Simulation summary

In experiments on CdIn2Se4 (P-42m), the band gap is 1.55 eV (photocurrent spectral response in a photoelectrochemical cell). At the HSE06 level, spinel cadmium indium selenide [Fd-3m] shows a calculated bandgap of 1.14 eV.
At the r2SCAN level, a (001)-oriented surface of HfVGe [P4/nmm] (top layer Hf, then Ge) shows a vacuum work function of 2.95 eV.
According to r2SCAN, MgMn<sub>2</sub>S<sub>4</sub> [I4<sub>1</sub>/amd] has an absolute value of eQV_zz/h at the manganese nucleus of 9.53 MHz, a position of the highest-frequency peak in the manganese NQR spectrum of 2.80 MHz, a V<sub>zz</sub>(S) of -2.57 ×10²¹ V/m², a η<sub>Q</sub>(S) of 0.80, an absolute value of eQV_zz/h at the sulfur nucleus of 4.32 MHz and a position of the highest-frequency peak in the sulfur NQR spectrum of 2.38 MHz.
At the r2SCAN+U+rVV10 level, RbTl<sub>2</sub>VBr<sub>6</sub> [R-3] shows a m<sub>e</sub>* (DOS) of 3.2 m₀, an effective density of states at the conduction band edge at room temperature of 1.5e+20 cm^-3, an energy of the next same-spin conduction band above the lowest conduction band of 1.36 eV, an exchange splitting between the conduction band minima of the two spin channels of 1.27 eV, an effective mass of holes of 4.7 m₀ and a hole DOS effective mass of 5.7 m₀.
At the r2SCAN level, NaY<sub>7</sub>C<sub>4</sub> [P-6m2] shows a ρ<sub>calc</sub> of 4.05 g/cm^3, a decomposition energy (negative if stable) of 75 meV/atom, a cohesive energy (E<sub>coh</sub>) of 5.35 eV atom⁻¹ and a total DOS at the Fermi energy of 0.42 per eV per atom.
According to PET-OMat-S (machine-learned potential), In4Al2NSb3As2 [Pm] has a Voigt–Reuss–Hill shear modulus of 24.24 GPa, a modulus of elasticity (Hill average) of 62.46 GPa, a highest zone-center phonon frequency of the computed cell of 463.0 1/cm, an energy relative to the composition-weighted average of In<sub>4</sub>Al<sub>2</sub>NSb<sub>5</sub> and In<sub>4</sub>Al<sub>2</sub>NAs<sub>5</sub> in their Pm forms of -0.373 meV/atom, a Voigt-Reuss-Hill Poisson ratio ν<sub>VRH</sub> of 0.288 and a polycrystalline longitudinal elastic wave velocity v<sub>l</sub> of 3.969 km/s.
According to HISS, TiRh<sub>2</sub>Al<sub>3</sub> [P4/mmm] (+1.5% (001) biaxial strain, out-of-plane dimension fixed) has a lowest zone-center optical phonon frequency (negative if imaginary) of 114.3 1/cm.
According to HSE06, monoclinic Li<sub>3</sub>CrF<sub>6</sub> has a calculated lowest direct bandgap of 5.85 eV.
At the HSE06 with spin–orbit coupling level, electron carriers in MgGa<sub>2</sub>SiN<sub>4</sub> [I-42m] shows a peak relaxation-time-normalized power factor at room temperature of 2.2 ×10¹⁰ W/(m K² s), a peak relaxation-time-normalized power factor at 600 K of 7.3 ×10¹⁰ W/(m K² s) and a peak relaxation-time-normalized power factor at 900 K of 16 ×10¹⁰ W/(m K² s).
At the r2SCAN level, the 119Sn Mössbauer spectrum of Au<sub>5</sub>Sn<sub>4</sub>Sb [R-3m] shows an average Mössbauer isomer shift (IS) referenced to CaSnO<sub>3</sub> or SnO<sub>2</sub> of 2.40 mm/s.
According to r2SCAN+rVV10, monoclinic As<sub>2</sub>Te<sub>3</sub>(001) deposited on cubic HfO<sub>2</sub>(111) has a W<sub>sep</sub> of 0.35 J/m2, a shortest nearest-neighbour distance across the interface of 1.84 Å and a potential step due to the interface dipole of 0.15 eV.
At the r2SCAN level, CoNi<sub>2</sub> [Immm] shows a magnetization M of 1.09 μ_B/atom.
According to r2SCAN, Ru<sub>2</sub>CuAl<sub>3</sub> [Cmmm] has a Drude plasma energy ħΩ_p of 4.50 eV, a √⟨v_F²⟩ of 5.47 ×10⁵ m/s, a bulk resistivity × electron mean free path of 16.3 ×10⁻¹⁶ Ω m², a ħω_p,min of 4.12 eV, a maximum plasma frequency of 4.84 eV and a ρ × λ (best axis) of 15.0 ×10⁻¹⁶ Ω m².
According to r2SCAN+rVV10, alpha-bismuth monoiodide has a shear modulus of 7.3 GPa, a Young modulus of 18.9 GPa, a Poisson's coefficient ν of 0.30, a ρ<sub>calc</sub> of 6.93 g/cm^3, a bulk modulus (K) of 14.4 GPa and a universal elastic anisotropy index of 3.8.
At the r2SCAN level, CuSi<sub>3</sub>/ZrO<sub>2</sub> (remark: a learned potential made the glass) shows an electrode work function (WF) after interface cleavage of 4.754 eV and an ideal work of separation with unrelaxed surfaces of 1.877 J/m2.
At the HSE06 with spin–orbit coupling level, electrons in Cu2HgGeTe2Se2 [C2] shows a highest power factor normalised by the relaxation time at room temperature with a Seebeck coefficient of magnitude no less than 100 microvolts per K of 3.1 ×10¹⁰ W/(m K² s).
At the r2SCAN+rVV10 level, HfNiGeSi [P4/nmm] shows a DOS near E<sub>F</sub> (about ±0.2 eV) of 0.506 states/eV per atom.
At the r2SCAN level, HfTaB4 [P6/mmm] shows an elastic stiffness constant C<sub>11</sub> of 621 GPa, an elastic stiffness constant C<sub>12</sub> of 109 GPa, an elastic stiffness constant C<sub>13</sub> of 164 GPa, an elastic stiffness constant C<sub>33</sub> of 465 GPa and an elastic stiffness constant C<sub>44</sub> of 259 GPa.
At the r2SCAN+rVV10 level, C<sub>12</sub>H<sub>13</sub>CuN<sub>3</sub>O<sub>8</sub> [P-1] shows an electron occupation of the 2p subshell per carbon atom of 2.6, a centroid of the occupied C 2p PDOS (E<sub>VBM</sub> = 0) of -4.73 eV, an electron occupation of the 2p subshell per oxygen atom of 4.7 and a centroid of the occupied O 2p PDOS (E<sub>VBM</sub> = 0) of -3.73 eV.
According to r2SCAN, LiZnPO4 [I-4] (+1% uniaxial strain along [100]) (remark: without LO-TO splitting) has a highest phonon wavenumber at q = 0 (without LO–TO splitting) of 1026 1/cm.
According to r2SCAN, ScMoB<sub>4</sub> [Immm] has a V<sub>zz</sub>(Sc) of 1.69 ×10²¹ V/m², a η<sub>Q</sub>(Sc) of 0.32, an absolute value of eQV_zz/h at the scandium nucleus of 8.97 MHz, a position of the highest-frequency peak in the scandium NQR spectrum of 1.90 MHz, a V<sub>zz</sub>(Mo) of -5.45 ×10²¹ V/m² and a η<sub>Q</sub>(Mo) of 0.63.
Experimentally, unstrained Pd2Si (P-62m) has a volume of 13.94 Å³/atom (diffraction). At the r2SCAN level, palladium silicide [P-62m] (+1% isotropic strain within the (10-10) plane) shows a cell volume per atom of 14.2 Å³/atom.
At the r2SCAN+rVV10 level, Sr<sub>2</sub>In<sub>2</sub>Bi<sub>2</sub>P [C2/m] shows an average atomic basin volume of strontium from Bader analysis of 21.5 Å^3, an average atomic basin volume of indium from Bader analysis of 26.5 Å^3, an average atomic basin volume of bismuth from Bader analysis of 42.5 Å^3 and an average atomic basin volume of phosphorus from Bader analysis of 33.0 Å^3.
At the r2SCAN+rVV10 level, cubic Si(110) deposited on rhombohedral AlF<sub>3</sub>(10-14) shows a W<sub>sep</sub> of 0.909 J/m2, a shortest nearest-neighbour distance across the interface of 1.73 Å and a potential step due to the interface dipole of -2.20 eV.